At the r2SCAN meta-GGA level, inverse Heusler Fe<sub>2</sub>NiSi shows a maximum local moment m<sub>max</sub> of 2.90 μ_B, a saturation magnetization of 1.42 T, a magnitude of the spin polarisation of the Fermi-level density of states of 20 % and an energy by which FM order is favored over the best competing order of 76 meV per magnetic atom. As measured, Fe2NiSi (F-43m) has a saturation moment per atom of 1.025 μB (inverse Heusler, Hg2CuTi type, SQUID magnetometry).
According to r2SCAN meta-GGA, LaRh3B2 (P6/mmm) has a shear modulus of elasticity of 98 GPa and an E of 254 GPa.
At the WC level, a (11-20)-oriented surface of hcp lutetium (5.2 Å slab) shows a calculated electronic band gap of 0.00 eV. When bulk Lu (P63/mmc) is measured, the band gap is 0 eV (a metal, no gap).
At the DFT-LDA level, Sc<sub>2</sub>GaAl<sub>3</sub>N<sub>6</sub> (P3m1) shows a directionally averaged hole effective mass (harmonic mean) of 0.688 m0, a Hill shear modulus of 168.4 GPa, a Hill Young's modulus E<sub>H</sub> of 413.0 GPa, an elastic constant C<sub>11</sub> of 513.4 GPa and an elastic constant C<sub>12</sub> of 139.0 GPa.
At the GGA-PBEsol level, cubic boron arsenide (+3.6% strain along the [111] axis, no transverse cell relaxation) shows a calculated electronic band gap of 0.98 eV. In the lab, unstrained BAs (cubic, F-43m) shows a band gap of 1.81 eV.
At the r2SCAN, with polar phonons by Feynman's polaron level, ilmenite-type zinc metagermanate (R-3) shows an effective mass of the large electron polaron of 0.329 m0.
According to r2SCAN+rVV10, Na<sub>2</sub>BaSnS<sub>4</sub> (I-42m) has a net magnetization of 0.00 μB/atom.
At the PBE+D3(BJ) level, a 2D slab of NbSSe (P6<sub>3</sub>mc) (1-layer) (remark: doubtful) shows an electron work function of 5.82 eV.
At the PET-OMat-S+D3(BJ) (machine-learned potential) level, a 2D slab of ordered InSe<sub>0.5</sub>S<sub>0.5</sub> (R3m) (2-layer slab) shows a cleavage energy of 0.31 J/m^2.
According to r2SCAN, of the electrons alone, at long wavelengths, NaTlS<sub>2</sub> (I4/mcm) has an index of refraction (n) of 2.535 and a birefringence of 0.531.
At the r2SCAN meta-GGA level, LiOsBrF<sub>5</sub> (P4/n) shows a maximum local moment m<sub>max</sub> of 1.34 μ_B, a saturation magnetization of 0.00 T and an energy by which FM order is favored over the best competing order of -22 meV per magnetic atom.
According to r2SCAN meta-GGA, Tl2CuRhCl6 (I4/m) has a net magnetization of 0.00 μB/atom.
At the r2SCAN meta-GGA level, Cr<sub>2</sub>S<sub>3</sub> (chromium(III) sulfide) (Fddd) shows a maximum local moment m<sub>max</sub> of 2.74 μ_B, a saturation magnetization of 0.00 T and an energy by which FM order is favored over the best competing order of -12 meV per magnetic atom. Measurements on Cr2S3 (hexagonal) find an ordered moment of 2.1 μB (for Cr, neutron diffraction).
According to GGA-PBEsol, a neutral vacant S site (site 1 of 6) in CdZn<sub>5</sub>S<sub>6</sub> (P3m1) (36-site supercell) has a mean outward NN displacement Δr around the defect of -0.254 Å and a maximum atomic displacement in the host lattice of 0.564 Å.
At the r2SCAN+U level, AgVF<sub>7</sub> (C2/m) shows a ρ of 3.61 g/cc and a ΔE vs. competing phases of 17 meV/atom.
According to r2SCAN meta-GGA, Zr<sub>6</sub>ReBi<sub>2</sub> (P-62m) has a ρ of 9.32 g/cc, a ΔE vs. competing phases of 0 meV/atom, an atomisation energy per atom of 5.50 eV per atom and a Fermi-level density of states of 0.77 per eV per atom.